{"compound": "Ba2V2Te2O11(0 0 1) surface", "space_group": "P21/m, No. 11", "system": "terminated by O over V, 2 O, O, BaO and 2 Te, from the bulk band edges", "method": "DFT-r2SCAN", "surface ionization potential (IP) [eV]": 8.2}
{"compound": "BaZn2SnBi", "space_group": "P4/nmm", "method": "r2SCAN+rVV10", "single-crystal elastic constant C11 [GPa]": 79.4, "single-crystal elastic constant C12 [GPa]": 43.6, "single-crystal elastic constant C13 [GPa]": 32.7, "single-crystal elastic constant C33 [GPa]": 84.7, "single-crystal elastic constant C44 [GPa]": 34.6, "single-crystal elastic constant C66 [GPa]": 23.6}
{"compound": "Tl2Gd3Cu5S8", "space_group": "Cm, No. 8", "method": "DFT-r2SCAN", "net spin moment [μB/atom]": 0.0}
{"compound": "Mg3Pd2Ag3", "space_group": "P-62m, No. 189", "method": "DFT-r2SCAN", "plasma energy ħω_p [eV]": 6.86, "root-mean-square Fermi velocity [×10⁵ m/s]": 9.89, "λ × ρ_0 [×10⁻¹⁶ Ω m²]": 11.4, "minimum plasma energy ħω_p [eV]": 6.00, "maximum plasma energy ħω_p [eV]": 7.25, "product of resistivity and electron mean free path along the most favourable axis [×10⁻¹⁶ Ω m²]": 10.7}
{"compound": "Mn2CoInN", "space_group": "P4/mmm, No. 123", "system": "biaxially strained by +2% in the (001) plane", "method": "DFT-r2SCAN", "D(E) averaged from about 0.2 eV below to about 0.2 eV above E_F [states/eV per atom]": 0.631, "spin polarization around the Fermi energy [%]": -65.28, "max. atomic spin moment m_s [μB]": 3.063}
{"compound": "CuZn2AlS4", "space_group": "I-42m, No. 121", "system": "missing aluminum atom", "method": "r2SCAN with HSE06 band edges", "relaxation energy for electron capture in charge state -1 [eV]": 0.13, "PL FWHM (300 K, electron capture, initial charge -1) [eV]": 0.19}
{"compound": "1T-TiTe2", "space_group": "P-3m1, No. 164", "method": "vdW-DF3-opt2", "V/N [Å³/atom]": 26, "lab value": "volume = 26.76 Å³/atom (diffraction)"}
{"compound": "LaMg3Ga2", "space_group": "C2/m", "method": "DFT-r2SCAN", "intrinsic resistivity at 300 K [μΩ·cm]": 37}
{"compound": "Rh2O3(II)-type Ga2O3", "system": "-2% [001] uniaxial strain", "method": "DD-r2SCANH", "computed VBM–CBM gap [eV]": 5.5, "lab value": "unstrained Ga2O3 (C2/m): band gap = 4.9 eV (bulk)"}
{"compound": "ordered Ba0.5Sr0.5ICl", "space_group": "R3m, No. 160", "method": "rev-vdW-DF2", "CBM effective mass [m_0]": 0.31}
{"compound": "LuPdGa", "space_group": "Pnma, No. 62", "method": "DFT-r2SCAN", "single-crystal elastic constant C11 [GPa]": 135, "single-crystal elastic constant C12 [GPa]": 75.8, "single-crystal elastic constant C13 [GPa]": 91.9, "single-crystal elastic constant C22 [GPa]": 193, "single-crystal elastic constant C23 [GPa]": 97.6, "single-crystal elastic constant C33 [GPa]": 170}
{"compound": "Na2LiSbSe4", "space_group": "I-4, No. 82", "method": "TASK", "hole effective mass (harmonic mean over directions) [m_0]": 2.720, "median of the energy distribution of optical transitions [eV]": 6.246}